Simulation summary

Crystal & Symmetry & Case & Method & Remark & Result & observed \\
\hline
HfPd2Si2 & I4/mmm & - & DFT-PBEsol & doubtful: the cell is unstable against strain in DFT & elastic tensor component C11 162.2 GPa; elastic tensor component C12 204.4 GPa; elastic tensor component C13 158.6 GPa; elastic tensor component C33 286.9 GPa; elastic tensor component C44 60.16 GPa & - \\
B11 AgTi & - & - & DFT-PBEsol & - & min. optical phonon freq. at Γ (imag. as negative) 142.6 cm-1 & - \\
TaNbMoC2 & R3m & - & PET-OMat-S (machine-learned potential) & - & bulk modulus K 265 GPa & - \\
Y₂C₂S & No. 12 & - & r2SCAN+rVV10 & - & density 4.63 g/cm^3; energy above the lowest-energy combination of other phases 5 meV atom⁻¹; atomisation energy per atom 6.69 eV per atom; density of states at the Fermi level 0.25 per eV per atom & - \\
AuHgAgS₂ & No. 15 & - & r2SCAN+rVV10 & - & ΔH_f -0.16 eV per atom & - \\
rock-salt lanthanum monotelluride & No. 225 & - & DFT-PBEsol & - & atomic volume 32.6 Å3/atom & volume = 33.22 Å³/atom (diffraction) \\
Heusler HfPd2Al & Fm-3m & - & PET-OMAD-S (machine-learned potential) & - & Hill-averaged shear modulus G_H 24.06 GPa; Young's modulus (Voigt–Reuss–Hill average) 68.70 GPa; elastic tensor component C11 186.0 GPa; elastic tensor component C12 144.2 GPa; elastic tensor component C44 26.41 GPa; Voigt-Reuss-Hill Poisson ratio ν_VRH 0.428 & - \\
LiGaS2 & I-42d & - & DFT-PBEsol & - & magnetic moment 0.00 Bohr magnetons per atom & - \\
YBO3 & C2/c & temperature: 300, grain: 20 & Boltzmann equation in PET-MAD, on a structure that the potential relaxed and DFT didn't & - & wave-like tunneling fraction of κ_L at 300 K from the Boltzmann transport equation with a machine learning potential 7 %; fractional four-phonon scattering rate Γ_4/Γ_tot of heat-carrying phonons at 300 K from the Boltzmann transport equation (BTE) using an ML interatomic potential 3 %; MFP below which phonons contribute 50% of κ_lat at 300 K (ML potential, BTE) 50.4 nm; mean phonon thermal conductivity κ_ph at 300 K and 20 nm grain size from the Boltzmann transport equation with a machine-learned interatomic potential 2.38 W/(m K) & - \\
Al₂SbP & No. 166 & - & DFT-PBEsol & - & atomic volume 19.3 Å3/atom & - \\
A15 trivanadium silicide & No. 223 & - & DFT (r2SCAN) & - & atomic volume 12.8 Å3/atom & volume = 13.03 Å³/atom (diffraction) \\
HfB2 & Cmmm & - & DFT (LDA) & - & N(E) within ~0.4 eV of E_F 0.092 states/eV per atom & - \\